Simulation summary

Stillinger-Weber (force field) gives Zn₅HgS₃Te₃ in P3m1, trigonal an arithmetic mean of the Voigt and Reuss shear moduli of 32.29 GPa, an isotropic Young's modulus in the Voigt–Reuss–Hill (VRH) scheme of 85.97 GPa, an elastic modulus C11 of 148.5 GPa, an elastic modulus C12 of 75.38 GPa, an elastic modulus C13 of 53.49 GPa and an elastic modulus C33 of 115.2 GPa.

EAM (force field) predicts that iron palladium in R3̄m, rhombohedral has an arithmetic mean of the Voigt and Reuss shear moduli of 52.84 GPa, an isotropic Young's modulus in the Voigt–Reuss–Hill (VRH) scheme of 143.8 GPa, an elastic modulus C11 of 269.6 GPa, an elastic modulus C12 of 135.7 GPa, an elastic modulus C13 of 113.7 GPa and an elastic modulus C33 of 282.4 GPa.

SevenNet-l3i5 (machine-learned potential) predicts that Ge₇Si₃ in Imm2, orthorhombic has an arithmetic mean of the Voigt and Reuss shear moduli of 35.14 GPa, an isotropic Young's modulus in the Voigt–Reuss–Hill (VRH) scheme of 91.10 GPa, a Poisson's ratio (Voigt–Reuss–Hill average) of 0.296, a Vickers hardness HV from an empirical formula of 5.306 GPa, a longitudinal wave velocity of the polycrystalline aggregate of 5.280 km s⁻¹ and an isotropic aggregate VS of 2.841 km s⁻¹.

DFT (PBEsol) gives B1 lithium hydride an arithmetic mean of the Voigt and Reuss shear moduli of 45.69 GPa, an isotropic Young's modulus in the Voigt–Reuss–Hill (VRH) scheme of 97.58 GPa, an elastic modulus C11 of 92.26 GPa, an elastic modulus C12 of 10.33 GPa and an elastic modulus C44 of 49.14 GPa. Experimentally, LiH (Fm-3m) has a shear modulus of 35.6 GPa (polycrystal, 298 K, 7Li isotope, ultrasound), a Young's modulus of 76 GPa (polycrystal, 298 K, 7Li isotope, ultrasound), a C11 of 66.8 GPa (single crystal, 298 K, 7Li isotope, adiabatic), a C12 of 14.8 GPa (NaCl type, single crystal, 298 K, 7Li isotope, ultrasonic) and a C44 of 42.4 GPa (single crystal, ultrasonic sound velocity).

DFT (PBEsol) predicts that zinc telluride in F4̄3m, cubic has an arithmetic mean of the Voigt and Reuss shear moduli of 24.15 GPa, an isotropic Young's modulus in the Voigt–Reuss–Hill (VRH) scheme of 62.74 GPa, an elastic modulus C11 of 72.93 GPa, an elastic modulus C12 of 41.61 GPa and an elastic modulus C44 of 32.29 GPa. When it is measured, the shear modulus is 23.5 GPa, the Young's modulus is 61.1 GPa, the C11 is 71.3 GPa (cubic), the C12 is 40.9 GPa (cubic) and the C44 is 30.8 GPa (cubic).

PET-OMAD-S (machine-learned potential) predicts that V₃W in Fm3̄m, cubic has an arithmetic mean of the Voigt and Reuss shear moduli of 30.77 GPa, an isotropic Young's modulus in the Voigt–Reuss–Hill (VRH) scheme of 87.72 GPa, a maximum phonon frequency at Γ (simulation cell) of 293.5 cm-1, a mixing energy relative to V and W in the Im3̄m structure of -51.30 meV atom⁻¹, a Poisson's ratio (Voigt–Reuss–Hill average) of 0.425 and a longitudinal wave velocity of the polycrystalline aggregate of 4.805 km s⁻¹.

DFT (PBEsol) gives magnesium germanium nitride in P3m1, trigonal ((0001)-plane biaxial strain: -3%) an arithmetic mean of the Voigt and Reuss shear moduli of 72.78 GPa, an isotropic Young's modulus in the Voigt–Reuss–Hill (VRH) scheme of 190.6 GPa, an elastic modulus C11 of 303.6 GPa, an elastic modulus C12 of 128.7 GPa and an elastic modulus C13 of 77.70 GPa.

DFT (PBEsol) gives half-Heusler ScAuSn in F-43m an arithmetic mean of the Voigt and Reuss shear moduli of 49.84 GPa, an isotropic Young's modulus in the Voigt–Reuss–Hill (VRH) scheme of 128.6 GPa, an elastic modulus C11 of 151.1 GPa, an elastic modulus C12 of 77.49 GPa, an elastic modulus C44 of 61.08 GPa and a Poisson's ratio (Voigt–Reuss–Hill average) of 0.290.

GFN1-xTB (tight binding) predicts that tungsten in Fm3̄m, cubic (remark: doubtful: the cell is unstable against strain in DFT) has an arithmetic mean of the Voigt and Reuss shear moduli of 28.27 GPa, an isotropic Young's modulus in the Voigt–Reuss–Hill (VRH) scheme of 82.12 GPa, an elastic modulus C11 of 291.5 GPa, an elastic modulus C12 of 284.3 GPa and an elastic modulus C44 of 77.84 GPa. In the lab, W (Im-3m) shows a shear modulus of 150 GPa (soft) and a Young's modulus of 407 GPa (wire).

PET-OMAD-S (machine-learned potential) predicts that TlSe-type thallium indium ditelluride has an arithmetic mean of the Voigt and Reuss shear moduli of 12.92 GPa, an isotropic Young's modulus in the Voigt–Reuss–Hill (VRH) scheme of 32.81 GPa, an elastic modulus C11 of 34.25 GPa, an elastic modulus C12 of 16.09 GPa, an elastic modulus C13 of 15.61 GPa and an elastic modulus C33 of 54.29 GPa.

PET-MAD-S 1.6+D3(BJ) (machine-learned potential) predicts that InGaSeTe in P6̄m2, hexagonal has an arithmetic mean of the Voigt and Reuss shear moduli of 16.07 GPa, an isotropic Young's modulus in the Voigt–Reuss–Hill (VRH) scheme of 40.31 GPa, an elastic modulus C11 of 72.62 GPa, an elastic modulus C12 of 21.45 GPa, an elastic modulus C13 of 10.19 GPa and an elastic modulus C33 of 35.66 GPa.

PET-OMAD-S (machine-learned potential) gives ZrTiN2 in P4/mmm an arithmetic mean of the Voigt and Reuss shear moduli of 145.3 GPa, an isotropic Young's modulus in the Voigt–Reuss–Hill (VRH) scheme of 366.8 GPa, a maximum phonon frequency at Γ (simulation cell) of 586.8 cm-1, a mixing energy relative to TiN and ZrN in the Fm3̄m structure of 76.44 meV atom⁻¹, a Poisson's ratio (Voigt–Reuss–Hill average) of 0.262 and a longitudinal wave velocity of the polycrystalline aggregate of 8.315 km s⁻¹.

DFT (PBEsol) gives MgZnO₂ in P6̄m2, hexagonal an arithmetic mean of the Voigt and Reuss shear moduli of 51.80 GPa, an isotropic Young's modulus in the Voigt–Reuss–Hill (VRH) scheme of 138.8 GPa, an elastic modulus C11 of 195.9 GPa, an elastic modulus C12 of 138.0 GPa and an elastic modulus C13 of 101.0 GPa.

SevenNet-l3i5 (machine-learned potential) gives Ir₂RhPt in I4/mmm, tetragonal an arithmetic mean of the Voigt and Reuss shear moduli of 97.47 GPa, an isotropic Young's modulus in the Voigt–Reuss–Hill (VRH) scheme of 263.8 GPa, an elastic modulus C11 of 375.6 GPa, an elastic modulus C12 of 264.6 GPa, an elastic modulus C13 of 253.6 GPa and an elastic modulus C33 of 397.1 GPa.

DFT (PBEsol) predicts that zinc-blende boron phosphide in F4̄3m, cubic (P = 5 GPa) has an arithmetic mean of the Voigt and Reuss shear moduli of 170.2 GPa, an isotropic Young's modulus in the Voigt–Reuss–Hill (VRH) scheme of 392.3 GPa, an elastic modulus C11 of 369.0 GPa, an elastic modulus C12 of 97.50 GPa and an elastic modulus C44 of 198.1 GPa. Measurements on BP (F-43m) at ambient pressure find a shear modulus of 136 GPa and a Young's modulus of 324 GPa. Measurements on BP (cubic, F-43m) at ambient pressure find a C11 of 315 GPa (single crystal, 298 K). Measurements on BP (zincblende, F-43m) at ambient pressure find a C12 of 100 GPa (298 K, Brillouin scattering) and a C44 of 160 GPa (298 K, Brillouin scattering).

PET-OMat-S (machine-learned potential) gives Bi₂FeRuO₆ in R3, rhombohedral an arithmetic mean of the Voigt and Reuss shear moduli of 33.11 GPa, an isotropic Young's modulus in the Voigt–Reuss–Hill (VRH) scheme of 89.77 GPa, a maximum phonon frequency at Γ (simulation cell) of 607.6 cm-1, a Poisson's ratio (Voigt–Reuss–Hill average) of 0.355, a longitudinal wave velocity of the polycrystalline aggregate of 4.189 km s⁻¹ and an isotropic aggregate VS of 1.984 km s⁻¹.

DFT (PBE) gives trigonal magnesium antimonide an arithmetic mean of the Voigt and Reuss shear moduli of 16.96 GPa, an isotropic Young's modulus in the Voigt–Reuss–Hill (VRH) scheme of 44.92 GPa, an elastic modulus C11 of 73.20 GPa, an elastic modulus C12 of 37.09 GPa, an elastic modulus C13 of 21.49 GPa and an elastic modulus C33 of 77.48 GPa. Experiment gives Mg3Sb2 (P-3m1) a shear modulus of 15.7 GPa (resonant ultrasound spectroscopy) and a Young's modulus of 41 GPa (approximate value).

MACE-MPA-0 (machine-learned potential) gives Ti₂CO in R3̄m, rhombohedral an arithmetic mean of the Voigt and Reuss shear moduli of 117.7 GPa, an isotropic Young's modulus in the Voigt–Reuss–Hill (VRH) scheme of 298.1 GPa, an elastic modulus C11 of 391.2 GPa, an elastic modulus C12 of 128.8 GPa, an elastic modulus C13 of 124.2 GPa and an elastic modulus C33 of 377.8 GPa.

PET-OMAD-S (machine-learned potential) predicts that cristobalite-type boron arsenate has an arithmetic mean of the Voigt and Reuss shear moduli of 43.98 GPa, an isotropic Young's modulus in the Voigt–Reuss–Hill (VRH) scheme of 103.9 GPa, an elastic modulus C11 of 118.1 GPa, an elastic modulus C12 of -6.92 GPa, an elastic modulus C13 of 42.26 GPa and an elastic modulus C33 of 106.1 GPa.

PET-OMAD-S (machine-learned potential) predicts that In2PSb in P-4m2 has an arithmetic mean of the Voigt and Reuss shear moduli of 22.97 GPa, an isotropic Young's modulus in the Voigt–Reuss–Hill (VRH) scheme of 59.95 GPa, an elastic modulus C11 of 90.04 GPa, an elastic modulus C12 of 23.18 GPa, an elastic modulus C13 of 40.52 GPa and an elastic modulus C33 of 72.13 GPa.

PET-MAD-S 1.6 (machine-learned potential) gives ZrZn₃ in Pm3̄m, cubic an arithmetic mean of the Voigt and Reuss shear moduli of 55.29 GPa, an isotropic Young's modulus in the Voigt–Reuss–Hill (VRH) scheme of 140.8 GPa, an elastic modulus C11 of 152.8 GPa, an elastic modulus C12 of 78.80 GPa, an elastic modulus C44 of 72.40 GPa and a Poisson's ratio (Voigt–Reuss–Hill average) of 0.273.

DFT (PBEsol) predicts that w-BN in P63mc (at 8 GPa) has an arithmetic mean of the Voigt and Reuss shear moduli of 402.7 GPa, an isotropic Young's modulus in the Voigt–Reuss–Hill (VRH) scheme of 913.3 GPa, an elastic modulus C11 of 1001 GPa, an elastic modulus C12 of 162.0 GPa and an elastic modulus C13 of 75.68 GPa. In the lab, BN (zincblende, F-43m) at ambient pressure shows a shear modulus of 410 GPa (ceramic, resonance ultrasound spectroscopy with micromechanics correction). In the lab, BN (α, P63/mmc) at ambient pressure shows a Young's modulus of 84.83 GPa (ceramic, 298 K, hot-pressed, parallel to pressing direction).

DFT (PBEsol) predicts that MgHgSe₂ in P3m1, trigonal has an arithmetic mean of the Voigt and Reuss shear moduli of 13.75 GPa, an isotropic Young's modulus in the Voigt–Reuss–Hill (VRH) scheme of 37.71 GPa, an elastic modulus C11 of 70.13 GPa, an elastic modulus C12 of 43.36 GPa and an elastic modulus C13 of 34.75 GPa.

DFT (PBEsol) gives wurtzite aluminum nitride in P6₃mc, hexagonal an arithmetic mean of the Voigt and Reuss shear moduli of 119.8 GPa, an isotropic Young's modulus in the Voigt–Reuss–Hill (VRH) scheme of 300.1 GPa, an elastic modulus C11 of 381.3 GPa, an elastic modulus C12 of 137.7 GPa and an elastic modulus C13 of 107.4 GPa. In the lab, it shows a shear modulus of 137 GPa (ceramic, 298 K), a Young's modulus of 330 GPa (substrate ceramic), a C11 of 411 GPa (wurtzite, single crystal, Brillouin scattering), a C12 of 140 GPa (hexagonal, single crystal, extracted by fitting measured SAW data, surface acoustic wave velocities) and a C13 of 99 GPa.